TiRhZn in C2/c was studied in r2SCAN+SOC, where its volume equals 14.4 Å³/atom.

Within r2SCAN+rVV10, orthorhombic SiPBr in Pmn2₁ is found to have a volume of 24.2 Å³/atom.

triclinic TiCl₃ in P1̄ was studied in r2SCAN+U+rVV10, where its volume equals 24.1 Å³/atom. As measured, TiCl3 (R-3) has a volume of 24.04 Å³/atom (diffraction).

Within HSE06+D3, 211 MAX phase Ti₂AlC is found to have a volume of 13.1 Å³/atom.

Within r2SCAN+rVV10, W2N in P63/mmc is found to have a volume of 12.0 Å³/atom.

Ba₂CaCu₂HgO₆ (Hg1212) was studied in r2SCAN, where its volume equals 15.9 Å³/atom.

rhombohedral KBe₂BO₃Br₂ in R32 was studied in PBEsol, where its volume equals 17.7 Å³/atom.

rhombohedral Mg₂RhCu₂ in R3̄m was studied in r2SCAN, where its volume equals 14.3 Å³/atom.

Within SevenNet-l3i5 (machine-learned potential), rhombohedral V₃Mo₃Sn₂ in R3̄ is found to have a volume of 16.1 Å³/atom.

Within MEAM (force field), Fe2CoNi5 in Pmmm (+2.4% uniaxial strain along [001]) is found to have a volume of 11.3 Å³/atom.

hexagonal Gd₂O₃ (-2.4% equibiaxial strain in (101̄0)) was studied in PET-OMat-S (machine-learned potential), where its volume equals 14.3 Å³/atom. Measurements on unstrained Gd2O3 (Ia-3) find a volume of 15.80 Å³/atom (293 K, diffraction).

monoclinic Ag₂Al₅ in C2/m was studied in r2SCAN, where its volume equals 16.3 Å³/atom.

monoclinic ordered Cu₂Sn₀.₅Ge₀.₅S₃ in Cm (+1% equibiaxial strain in (100)) was studied in HSE06, where its volume equals 19.7 Å³/atom.

SmZn3P3 in P63/mmc was studied in r2SCAN, where its volume equals 19.7 Å³/atom.

Within r2SCAN, triclinic LiCdBO₃ in P1̄ is found to have a volume of 10.9 Å³/atom. Experiment gives it a volume of 10.99 Å³/atom (diffraction).

rhombohedral LaYSeS in R3m was studied in r2SCAN, where its volume equals 24.7 Å³/atom.